Computed values

Crystal  Symmetry  Case  Method  Remark  Result  experiment
Pd6Pt2Sb  Immm  -  r2SCAN  -  CIELAB lightness L* 84; colour parameter a* 0.00; b* 3; chroma C* 3  -
KOsONBr5  P-1  -  r²SCAN+rVV10  -  magnitude of the O quadrupole coupling constant 5.11 MHz; highest ν_NQR(O) 1.53 MHz; electric field gradient V_zz at N -2.76 ×10²¹ V/m²; asymmetry parameter of the electric field gradient at N 0.04; magnitude of the N quadrupole coupling constant 1.37 MHz; highest ν_NQR(N) 1.04 MHz  -
SnTe  Pnma  -  HSE06 with spin–orbit coupling  -  undoped electrical conductivity over relaxation time at 600 K 0.20 ×10¹⁸ per Ω m s; undoped electrical conductivity over relaxation time at 900 K 1.1 ×10¹⁸ per Ω m s  -
P3 Pd7  R-3  -  r2SCAN  metallic, and in good metals electrons carry most of the heat  electronic thermal conductivity at 300 K from the Wiedemann–Franz law (PBEsol) 11 W/m-K; Pugh ratio (K/G) 5.62; longitudinal sound velocity v_L 4.62 km/s; transverse sound velocity 1.75 km/s; Debye sound velocity v_D 1.99 km/s; Debye temperature 241 K; minimum lattice thermal conductivity κ_min 0.75 W/m-K  -
Zn(HSO4)2 (zinc hydrogen sulfate)  P21/c  -  r2SCAN  -  avg. on-site spring constant k of Zn 131 N/m; avg. on-site spring constant k of H 230 N/m; avg. on-site spring constant k of S 1270 N/m; avg. on-site spring constant k of O 412 N/m  -
ordered Ga0.6Al0.4N  I-4m2  -  r2SCAN  without LO-TO splitting  highest optical phonon frequency at Γ 800 1/cm  -
Np1 O6 Rb2  Immm  -  r²SCAN shifted to the HSE06 gap  -  calculated E_onset − E_g 0.03 eV; direct absorption edge (α = 10 μm⁻¹) 4.06 eV; direct absorption coefficient at 589 nm 0.00 per μm; ideal PCE at 0.5 μm absorber thickness (direct transitions only) 3.2 %  -
Ba1 In2 O4  P21/m  -  HSE06  -  calculated direct gap E_g^dir 3.81 eV; calculated band gap including spin-orbit coupling 3.70 eV  Ba1 In2 O4 (monoclinic, P21/c): band gap 2.8 eV (powder, diffuse reflectance)
LaCuGa2  Cmmm  -  r2SCAN  -  ρλ figure of merit along the worst transport axis 20.8 ×10⁻¹⁶ Ω m²  -
Bi1 La1 O8 V2  I-4m2  -  r²SCAN shifted to the HSE06 gap with spin–orbit coupling  -  refractive index at 589 nm (E ⊥ c) 2.15; n (E ∥ c, λ = 589 nm) 2.39  -
Ga2Al2N3P  Pmm2  -  PET-OMAD-S (machine-learned potential)  -  lowest Γ-point phonon frequency excluding acoustic modes (imaginary reported as negative) 128.7 1/cm  -
Ti5Cu3  Im-3m  -  MACE-MPA-0 (machine-learned potential)  -  Voigt–Reuss–Hill shear modulus 41.33 GPa; Young's modulus E in the Hill approximation 110.5 GPa; second-order elastic constant C11 142.5 GPa; second-order elastic constant C12 97.65 GPa; second-order elastic constant C44 62.17 GPa; largest normal-mode wavenumber at the simulation cell's Brillouin-zone center 234.5 1/cm  -
Pb1 Te2 Zn1  P-4m2  -  RPA@r²SCAN  doubtful: the cell and its end members may not have kept one structure  mixing enthalpy with respect to F-43m ZnTe and F-43m PbTe 61.95 meV per atom  -
(1 0 0) Fe1 Si1 Ta1 surface  Pnma  film thickness 6.1 Å  r2SCAN  -  electronic density of states near the Fermi level (within about 0.2 eV) 0.684 states/eV per atom; spin polarization P close to the Fermi level 2.21 %; largest local magnetic moment (spin contribution) 2.863 Bohr magnetons  -
Al5 Mn1  P-62m  -  PBEsol+DMFT at 600 K with a fixed double counting  -  smaller of the magnetic-ion shares of the valence and conduction band edge states in DMFT, taken as 0 when no gap exists or a wide band sets it 0.00 %; mean long-time local moment on manganese in dynamical mean-field theory 0.57 Bohr magnetons  -
La2Ru2In3  P-1  -  r2SCAN  -  B_0 79 GPa  -
(0 0 1) Al2 Ti1 surface  Immm  -  r2SCAN  -  γ_surf 1.16 J/m²  -
Au1 Zn5  P-62m  -  MACE-MPA-0 (machine-learned potential)  -  lowest Γ-point phonon frequency excluding acoustic modes (imaginary reported as negative) 61.78 1/cm  -
SrMgF4 (strontium magnesium fluoride)  Cmcm  -  r²SCAN shifted to the HSE06 gap  -  index of refraction along a at a wavelength of 589 nm 1.44; RI at 589 nm (along b) 1.43; n (E ∥ c, λ = 589 nm) 1.44  -
monolayer ZrNCl on VSe2  -  -  r²SCAN+rVV10  -  unrelaxed interfacial cleavage energy 0.240 J/m²; interlayer spacing at the contact 3.393 Å; work function Φ of the contact 5.231 eV; vacuum-level shift ΔE_vac upon sheet adsorption -0.093 eV  -
C10H7Br2NO3S  P-1  -  r²SCAN+rVV10  -  conduction-band effective mass at 4° to the b direction 2.7 mₑ; electron effective mass at 4° from the normal to the bc plane 12 mₑ  -
alpha′-NaV2O5  -  -  PBE+D3  -  ε_inf 7.47  electronic permittivity 3.9 (single crystal, along c, 300 K, oscillator fit to infrared reflectivity)
Ge2 In1 Y5  I4/mcm  -  r2SCAN  -  electron occupation of the 4s subshell per germanium atom 1.4; Ge 4s-band center vs. E_F (occupied states) -8.55 eV; electron occupation of the 4p subshell per germanium atom 3.2; Ge 4p-band center vs. E_F (occupied states) -2.34 eV  -
Ga2 La1 Sc1  P4/mmm  [001] axis strained uniaxially by -0.5%  HSE06  -  calculated energy band gap 0.00 eV  -